| Formula | Symmetry | System | Theory | Remark | Result | experimental value |
|---|---|---|---|---|---|---|
| GaZn2CuTe4 | I-42m, No. 121 | for T = 300 K | r²SCAN+rVV10 | - | frequency at which the normalised accumulated lattice thermal conductivity reaches 50% 34 cm^-1; frequency at which the normalised accumulated lattice thermal conductivity reaches 90% 74 cm^-1 | - |
| C14H8Se2 | P21/c, No. 14 | - | r²SCAN+rVV10 | - | E_above_hull 206 meV atom⁻¹; atomization energy per atom 5.40 eV/atom; calculated density 2.03 g/cm^3 | - |
| Mn2HfP2 | I4/mmm, No. 139 | - | GGA-PBEsol | - | wavenumber of the lowest-lying optical phonon at the Brillouin zone centre (negative if imaginary) 108.8 cm^-1 | - |
| R-Nb2O5 | - | conduction electrons | r²SCAN + SOC | - | thermopower S with 1e+18 carriers/cm³ at 600 K -568 uV/K; thermopower S with 1e+19 carriers/cm³ at 600 K -372 uV/K; thermopower S with 1e+20 carriers/cm³ at 600 K -188 uV/K; thermopower S with 1e+21 carriers/cm³ at 600 K -81 uV/K | - |
| CoInTaS3 | P21/m | - | r²SCAN | - | logarithmic volume derivative of the magnetic moment 0.56; bulk modulus −V(∂P/∂V) 31.4 GPa | - |
| Ga2ZnHgLiNaS6 | C2, No. 5 | (110) facet | r²SCAN | - | γ_surf 0.4 J m⁻² | - |
| Sr2YRuO6 | P21/c | - | r²SCAN | - | largest sphere-integrated spin magnetisation 1.60 μB; average spin splitting within 1 eV below the valence band maximum 0.014 eV; average spin splitting in the lowest 1 eV of unoccupied states 0.008 eV; total energy of the lowest non-AM ordering minus that of the lowest AM ordering 0.5 meV per magnetic atom | ordered moment 1.85 μB (powder, for Ru, 4.2 K, neutron diffraction) |
| LiCd2InSe4 | Cm | - | r²SCAN | - | calculated density 4.98 g/cm^3; energy relative to the most stable decomposition products 17 meV atom⁻¹; atomization energy per atom 2.92 eV/atom | - |
| Cu2LiRbCl4 | I222, No. 23 | - | r²SCAN+rVV10 | - | energy separation between the two highest valence bands 0.91 eV | - |
| Pd9Mn7 | I4/mmm, No. 139 | (110)-plane biaxial strain: +2.4% | BEEF-vdW | not the ground state | net magnetization 2.0 Bohr magnetons per atom | - |
| Bi2Mn2Ba | I4/mmm, No. 139 | - | PBEsol+SOC | - | net magnetization 0.0 Bohr magnetons per atom | - |
| GaLaO3 | Pm-3m, No. 221 | - | HSE | - | E_form -2.8 eV/atom | - |
| Cs2GeSe3 | C2/m | - | r²SCAN | - | bulk modulus 13 GPa | - |
| ordered Ba0.8Sr0.2O | I4/m, No. 87 | [110]–[001] shear strain: +2.25% | r²SCAN+D4 | without LO-TO splitting | highest Γ-point phonon frequency 311 cm^-1 | - |
| TiSc2Na2Se6 | C2/m, No. 12 | - | r²SCAN | - | electron effective mass along a 1.0 m_0; electron effective mass along the b axis 1.2 m_0; effective mass of electrons along the ab-plane normal 3.5 m_0 | - |
| Lu2Mo3O12 | Pbcn | interstitial Lu | r²SCAN with HSE06 band edges | - | no. of unpaired electrons for defect charge +3 0.00; no. of unpaired electrons for defect charge +2 1; no. of unpaired electrons for defect charge +1 2 | - |
| C18H12N4 | P-1, No. 2 | - | r²SCAN+D3(BJ) | - | longest C bond length in the first coordination shell 1.441 Å | - |
| SnFeCaSrO6 | F-43m, No. 216 | - | r²SCAN+U | - | mean atomic volume 12 Å3/atom | - |
| Al2ZnSe4 | I-4, No. 82 | - | r²SCAN | - | mean atomic volume 24 Å3/atom | volume 23.58 Å³/atom (diffraction) |
| MnZr6Si2 | P-62m, No. 189 | - | r²SCAN | - | bandwidth of spin-wave excitations 192 meV | - |
| Ag2BaGeTeSe3 | P1, No. 1 | - | HSE | - | high-frequency relative permittivity 7.12; index of refraction (n) 2.67; Δn 0.257; reflectance R (hν < Eg) 0.207; electronic dipole polarizability 35.5 Å³ per formula unit | - |
| Pb4Zr3TiO12 | I4mm | neutral Zr vacancy, site 4b at 0 0.5 0.28, Zr-rich | r²SCAN | Another defect let the crystal relax to a form that is 3 meV per atom lower, so the crystal is unstable at 0 K | ΔEf 13.2 eV | - |
| ZnRuNiZr | Pmmm, No. 47 | - | r²SCAN | - | CIELAB lightness L* 82; CIELAB a* -2; color parameter b* 8; C* (CIELAB color) 8 | - |
| MgSrBaAs2 | Cmc21, No. 36 | - | HISS+SOC | - | theoretical minimum direct energy gap 1.936 eV | - |
| Be3Cu4Sc2 | Fmmm, No. 69 | - | r²SCAN | - | imaginary part of the interband dielectric function at 3 eV 12; imaginary part of the interband dielectric function at 5 eV 7.4 | - |
| Ir5TiMg2B2 | P4/mbm, No. 127 | - | r²SCAN | - | ρλ along the worst axis 30.5 ×10⁻¹⁶ Ω m² | - |
| NiLa3Si3 | C2/m, No. 12 | - | r²SCAN | - | average Bader volume of La 24.4 Å3; average Bader volume of Ni 16.8 Å3; average Bader volume of Si 23.9 Å3 | - |
| Ag2BaSiSeS3 | P1, No. 1 | - | r²SCAN + SOC | - | intrinsic carrier conc. (T = 600 K) 1.1e+14 cm^-3; intrinsic carrier conc. (T = 900 K) 1.2e+16 cm^-3 | - |
| frolovite (CaB2O8H8) | - | - | r²SCAN+rVV10 | - | H 1s PDOS per atom integrated over occupied states 0.4; centroid of the occupied H 1s PDOS (E_VBM = 0) -6.03 eV; B 2p PDOS per atom integrated over occupied states 1.1; centroid of the occupied B 2p PDOS (E_VBM = 0) -5.32 eV; O 2p PDOS per atom integrated over occupied states 5.0; centroid of the occupied O 2p PDOS (E_VBM = 0) -2.99 eV | - |
| CuTlO | I4/m, No. 87 | - | r²SCAN+U | - | bulk modulus 24 GPa | - |
| Na2Pb(OH)6 | R-3 | - | r²SCAN+rVV10 shifted to the HSE06 gap | - | n(0) 1.69; high-frequency relative permittivity 2.86; real refractive index (589 nm) 1.73; birefringence in the long-wavelength limit 0.048; birefringence Δn at 589 nm 0.066; Abbe number 28 | - |
| CoAgCu2Al6 | P3m1 | - | r²SCAN | - | bulk modulus 122 GPa | - |